With r2SCAN+U, we obtain for monoclinic Cr1 Nb2 O6 [C2/c] an energy separation to the next valence band of the same spin of 0.00 eV.
With DFT-r2SCAN, we obtain for Hf6Zr2CN7 [Pmmm] a length of lattice vector a of 4.551 Å, a unit-cell edge length b of 4.553 Å and a unit cell dimension c of 9.132 Å.
Calculations on tetragonal Ir2 La1 Zn2 [I4/mmm] with SevenNet-l3i5 (machine-learned potential) yield a lowest ω_opt(Γ) (< 0 if imaginary) of -34.06 cm^-1.
With r2SCAN+rVV10, we obtain for SrSb [P-62m] (at 300 K) a median mean free path of heat-carrying phonons of 27 nm, a median heat-carrier speed of 1.9 km s⁻¹ and a median τ of heat-carrying phonons of 13 ps.
With DFT-r2SCAN, we obtain for monoclinic C1 F1 N2 Y1 [P21/m] a constant-volume specific heat (Cv, 298 K) of 0.591 J g⁻¹ K⁻¹.
With DFT-r2SCAN, we obtain for monoclinic Mo2 O11 P2 [P21/m] a formation energy from the elements of -2.18 eV atom⁻¹.
Calculations on the body-centered cubic Nb(100)/tetragonal Ca4As2O(001) interface with r2SCAN+rVV10 (remark: this method failed a lab check: work of separation) yield a work of interfacial separation of 1.39 J/m².
With DFT-r2SCAN, we obtain for orthorhombic Ba4 Pt1 Zn3 [Pmm2] an ε_1 at 633 nm of -6.3 and an imaginary part of the dielectric constant at a wavelength of 633 nm of 11.
Calculations on monoclinic Al1 Cl2 Te2 Y1 [P2/c] with DFT-r2SCAN yield a density of 3.63 g/cm^3, an energy above the lowest-energy combination of other phases of 16 meV per atom and a cohesive energy of the solid of 4.10 eV atom⁻¹.
With DFT-r2SCAN, we obtain for WNiPt [P21/m] a mean atomic volume of 13.8 Å^3/atom.
Calculations on Nb3Ir [Pm-3n] (+1% biaxial strain in the (001) plane) with DFT-r2SCAN yield a mean atomic volume of 17.3 Å^3/atom. Measurements on unstrained Nb3Ir (Pm-3n) find a volume of 16.92 Å³/atom (diffraction).
With DFT-r2SCAN, we obtain for tetragonal Bi1 Hf1 Nb1 O6 [P42nm] a formation energy from the elements of -2.71 eV atom⁻¹.
With r2SCAN+rVV10, we obtain for monoclinic Ca2 Cs3 S6 U1 [C2/m] a calculated minimum direct band gap of 1.49 eV and a calculated SOC-corrected band gap of 1.24 eV.
Calculations on cubic Ag1 Cu4 Zr1 [F-43m] with DFT-r2SCAN yield an elastic shear modulus of 69.3 GPa, a modulus of elasticity in tension of 180 GPa, a Poisson's ratio σ of 0.30, a density of 9.03 g/cm^3, a K of 152 GPa and an A^U of 0.06.
With DFT-r2SCAN, we obtain for tetragonal Ba1 Ce2 Cu1 S5 [I4/mcm] an electron effective mass of 12.00 m0.
Calculations on a MgCu2-type ScNi2(3 1 1) slab (without spin polarization) with DFT-r2SCAN yield a surface energy σ of 2.06 J/m².
With DFT-HSE06, we obtain for V(Sn)^0 (next to 6 Te) in triclinic Ge3 S1 Sn3 Te5 [P1] (24-atom supercell) a calculated largest spacing between adjacent energy levels near the Fermi level of 0.485 eV and a calculated occupied-unoccupied gap of 0.000 eV.
With HSEsol, we obtain for a monoclinic C1 Si6 Sn1(0 1 0) slab [Cm] (3.6-Å-thick slab) a surface electron affinity χ of 4.16 eV.
With DFT-r2SCAN, we obtain for NiRhPt6 [P4/mmm] a lightness in the CIE L*a*b* color space of 89, a CIELAB red-green coordinate a* of -1, a yellowness (b*) of 2 and a CIE 1976 a,b chroma of 2.
With DFT-r2SCAN, we obtain for Zr2Pd on ZnO(0001) a specific interfacial energy of -4.09 J/m².
Calculations on CuGaTeSe [I212121] with r2SCAN+rVV10 shifted to the HSE06 gap yield a RI (long-wavelength limit) of 3.06, an electronic dielectric constant of 9.38, an index of refraction at 589 nm of 3.56, a long-wavelength refractive-index anisotropy of 0.031, an optical birefringence at 589 nm of 0.041 and a direct absorption onset at α = 1 μm⁻¹ of 1.27 eV.
With DFT-r2SCAN, we obtain for tetragonal Cu2 La1 Si2 [I4/mmm] an ω_p of 5.0 eV, an RMS Fermi speed of 0.76 ×10⁶ m/s, a total density of states at E_F (spin up + spin down) of 0.28 per eV per atom, a dimensionless electron–phonon coupling (EPC) strength λ of 0.29, an electron-phonon coupling parameter for transport of 0.30 and a median phonon energy weighted by α_tr²F(ω)/ω of 16 meV.
Calculations on rhombohedral ordered LiCd0.5Zn0.5P [R3m] with r2SCAN shifted to the HSE06 gap yield a RI (long-wavelength limit) of 2.94, an electronic dielectric constant of 8.63, an index of refraction at 589 nm of 3.35, a long-wavelength refractive-index anisotropy of 0.033, an optical birefringence at 589 nm of 0.077 and a direct absorption onset at α = 1 μm⁻¹ of 1.87 eV.
With HSE12, we obtain for tetragonal Al4 Mn1 Pd3 [P4/mmm] a net magnetization of 0.43 μB per atom.
Calculations on a sheet of SnGeS2Se2 with DFT (LDA) yield an electron affinity χ of 5.89 eV.
With r2SCAN + SOC, we obtain for holes in monoclinic O8 Ta2 Zn3 [C2/c] (remark: The holes are so heavy that they may hop rather than move in bands, which the calculation assumes) a max. power factor/τ (T = 300 K) of 14 ×10¹⁰ W/(m K² s).
Calculations on cerussite (PbCO3) [Pnma] with DFT-r2SCAN yield an elastic shear modulus of 22.9 GPa, a modulus of elasticity in tension of 61.5 GPa, a Poisson's ratio σ of 0.34, a density of 6.58 g/cm^3, a K of 61.2 GPa and an A^U of 0.56. In the lab, it shows a density of 6.6 g/cm³ (cerussite, 298 K) and a bulk modulus of 63 GPa (powder, high-pressure X-ray diffraction).
Calculations on Ag2CdSiTeSe3 [Cm] with HSE06 + SOC yield a Seebeck coefficient α at 900 K without doping of -435 uV/K.
With r2SCAN+rVV10 with HSE06 band edges, we obtain for Li(Hg) in orthorhombic ordered Hg0.25Cd0.75Se [Pmn21] (defect formation energy minimized over growth conditions) a formation energy with the Fermi level at midgap of 0.33 eV.
Calculations on ZnGaAlSe3Te [P1] with DFT-r2SCAN yield a mean atomic volume of 25.9 Å^3/atom.
With r2SCAN shifted to the HSE06 gap + SOC, we obtain for cubic At6 Cs2 Li1 Sc1 [Fm-3m] a RI (long-wavelength limit) of 2.21, an electronic dielectric constant of 4.86, an index of refraction at 589 nm of 2.48, a direct absorption onset at α = 1 μm⁻¹ of 2.36 eV, a calculated absorption onset relative to the band gap of 0.03 eV and a direct absorption onset at α = 10 μm⁻¹ of 2.57 eV.
With DFT-r2SCAN, we obtain for triclinic Cu4 O12 P3 [P-1] a mean atomic volume of 12.3 Å^3/atom.